Simulation summary

Compound & Symmetry & Case & experiment & Theory & Remark & Result \\
\hline
cubic BaSi$_2$ & - & - & BaSi2 (Pnma): smallest direct gap 1.39 eV (film, 500 nm, 295 K, direct absorption edge from photocurrent spectrum) & hybrid DFT (HSE06) & - & theoretical minimum direct band gap 0.36 eV \\
UVO$_3$(AsO$_4$)(SeO$_4$) & No. 2 & - & - & r2SCAN+D4 & - & theoretical minimum direct band gap 1.98 eV \\
Pb3Hf2O9F2 & C2/c & - & - & hybrid DFT (HSE06) & - & theoretical minimum direct band gap 1.45 eV \\
C$_{13}$H$_{10}$BrN$_3$O$_2$ & No. 2 & - & - & hybrid DFT (HSE06) & - & theoretical minimum direct band gap 3.92 eV; bandgap calculated with spin–orbit coupling (SOC) 3.87 eV \\
CsKTl$_2$Te$_2$ & No. 164 & - & - & r2SCAN+rVV10 & - & theoretical minimum direct band gap 2.01 eV; bandgap calculated with spin–orbit coupling (SOC) 1.09 eV \\
NaTl$_2$HoI$_6$ & No. 146 & - & - & r2SCAN+rVV10 & 4f levels left out & theoretical minimum direct band gap 3.58 eV; bandgap calculated with spin–orbit coupling (SOC) 3.12 eV; theoretical minimum vertical band gap in the presence of SOC 3.19 eV \\
Rb$_2$K$_4$Co$_2$O$_5$ & No. 136 & - & - & r2SCAN+U & - & theoretical minimum direct band gap 2.07 eV \\
ZnFeSn$_2$O$_6$ & No. 1 & - & - & r2SCAN+U & - & theoretical minimum direct band gap 0.69 eV; bandgap calculated with spin–orbit coupling (SOC) 0.67 eV \\
C8H10FeO4 & P-1 & - & - & r2SCAN+rVV10 & - & theoretical minimum direct band gap 0.66 eV \\
CsCuMnCl5 & C2/c & - & - & hybrid DFT (HSE06) & - & theoretical minimum direct band gap 1.46 eV \\
Cs$_2$K$_3$AuP$_2$ & No. 194 & - & - & hybrid DFT (HSE06) & - & theoretical minimum direct band gap 1.23 eV; bandgap calculated with spin–orbit coupling (SOC) 1.04 eV; theoretical minimum vertical band gap in the presence of SOC 1.17 eV \\
Sm3NbO4S3 & Pna21 & - & - & hybrid DFT (HSE06) & 4f levels left out & theoretical minimum direct band gap 3.51 eV \\
NaCrP$_2$S$_6$ & No. 43 & - & - & hybrid DFT (HSE06) & - & theoretical minimum direct band gap 3.10 eV \\
BeAl2Se4 & P-42m & - & - & hybrid DFT (HSE06) & - & theoretical minimum direct band gap 3.28 eV \\
Cu3MoO3F3 & R3 & - & - & hybrid DFT (HSE06) & - & theoretical minimum direct band gap 1.91 eV; bandgap calculated with spin–orbit coupling (SOC) 1.80 eV \\
Ca$_2$OsIO$_6$ & No. 12 & - & - & hybrid DFT (HSE06) & - & theoretical minimum direct band gap 1.22 eV \\
U$_2$O(PO$_4$)$_2$ & No. 64 & - & - & r2SCAN+U & - & theoretical minimum direct band gap 2.11 eV; bandgap calculated with spin–orbit coupling (SOC) 1.74 eV \\
K2PmYO4 & P2/m & - & - & DFT (r2SCAN) & 4f levels left out & theoretical minimum direct band gap 4.30 eV \\
Tl$_2$Te$_3$ & No. 9 & on the r2SCAN+rVV10 structure & Tl2Te3 (C2/c): band gap 0.7 eV (single crystal, conductivity and Hall effect) & hybrid DFT (HSE06) & - & theoretical minimum direct band gap 1.17 eV \\
Tl$_8$HfMo$_6$O$_{24}$ & No. 12 & - & - & hybrid DFT (HSE06) & - & theoretical minimum direct band gap 4.41 eV; bandgap calculated with spin–orbit coupling (SOC) 4.27 eV; theoretical minimum vertical band gap in the presence of SOC 4.27 eV \\
monoclinic Cl11IrLa6 & C2/m & - & - & hybrid DFT (HSE06) & - & theoretical minimum direct band gap 1.42 eV; bandgap calculated with spin–orbit coupling (SOC) 1.32 eV; theoretical minimum vertical band gap in the presence of SOC 1.40 eV \\
K$_2$BeGeSe$_4$ & No. 82 & - & - & hybrid DFT (HSE06) & - & theoretical minimum direct band gap 3.06 eV; bandgap calculated with spin–orbit coupling (SOC) 2.81 eV \\
CoSiF$_6$ & No. 148 & - & - & hybrid DFT (HSE06) & - & theoretical minimum direct band gap 5.31 eV \\
NaPtPuO6 & P-31c & - & - & hybrid DFT (HSE06) & - & theoretical minimum direct band gap 2.14 eV \\
PbIn2CrF8 & P-1 & - & - & hybrid DFT (HSE06) & - & theoretical minimum direct band gap 3.31 eV; bandgap calculated with spin–orbit coupling (SOC) 3.11 eV \\
C12H10CdCl2N6S2 & P2/c & - & - & hybrid DFT (HSE06) & - & theoretical minimum direct band gap 1.44 eV; bandgap calculated with spin–orbit coupling (SOC) 1.14 eV \\
C$_{17}$H$_{18}$N$_2$O & No. 4 & - & - & hybrid DFT (HSE06) & - & theoretical minimum direct band gap 5.02 eV; bandgap calculated with spin–orbit coupling (SOC) 5.02 eV \\
CdMnPtO$_6$ & No. 163 & - & - & hybrid DFT (HSE06) & - & theoretical minimum direct band gap 0.33 eV \\
CoSbS & Pbca & - & band gap 0.5 eV (pararammelsbergite type, thermal gap, from data above 600 K, resistivity vs temperature), band gap 0.69 eV (thermal gap from high-temperature resistivity, Arrhenius fit of resistivity) & DFT (r2SCAN) & - & theoretical minimum direct band gap 0.67 eV; bandgap calculated with spin–orbit coupling (SOC) 0.65 eV \\
Rh$_2$WO$_6$ & No. 136 & - & - & hybrid DFT (HSE06) & - & theoretical minimum direct band gap 1.35 eV; bandgap calculated with spin–orbit coupling (SOC) 1.21 eV; theoretical minimum vertical band gap in the presence of SOC 1.30 eV \\
SnIr$_2$Te$_2$S & No. 14 & - & - & hybrid DFT (HSE06) & - & theoretical minimum direct band gap 1.29 eV \\
Li$_2$LaNpF$_8$ & No. 82 & - & - & hybrid DFT (HSE06) & - & theoretical minimum direct band gap 4.08 eV \\